Computed values

Li4Ca3Si2N6 (C2/c, monoclinic)
functional: r2SCAN+rVV10
calculated band gap: 3.14 eV

Sn2Si7Ge (Cm)
functional: GGA-PBEsol
calculated band gap: 0.19 eV

chalcopyrite AgAlS2 (I-42d, tetragonal)
functional: RPBE
calculated band gap: 1.92 eV
lab value: band gap 3.13 eV (chalcopyrite)

Ge2OF4 (Cc, monoclinic)
functional: HSE
calculated band gap: 5.15 eV

Al5Se8 (F-43m, cubic), (001) face, 10.4 Å film
functional: HISS
calculated band gap: 0.00 eV

CsGaSn2F8 (P-1, triclinic)
functional: r²SCAN
calculated band gap: 3.38 eV

SnGeSSe3 (P3m1, trigonal), +1.6% biaxial strain in the (0001) plane
functional: SCAN
calculated band gap: 0.24 eV

Y2PtSn (P21/m, monoclinic)
functional: r2SCAN+rVV10
calculated band gap: 0.00 eV

Mg3Zn4 (P63/m)
functional: r²SCAN
calculated band gap: 0.00 eV

TmSbO4 (P21/c, monoclinic)
functional: HSE
remark: 4f levels left out
calculated band gap: 4.32 eV

ordered Ga0.25Al0.75N (P-43m, cubic)
functional: GW (G₀W₀@PBE)
calculated band gap: 4.75 eV
lab value: Ga0.25Al0.75N (alloy, wurtzite, P63mc): band gap 5.25 eV (film, 300 K, deep-UV photoluminescence)

KFeAlH6 (P312, trigonal)
functional: r²SCAN
calculated band gap: 1.77 eV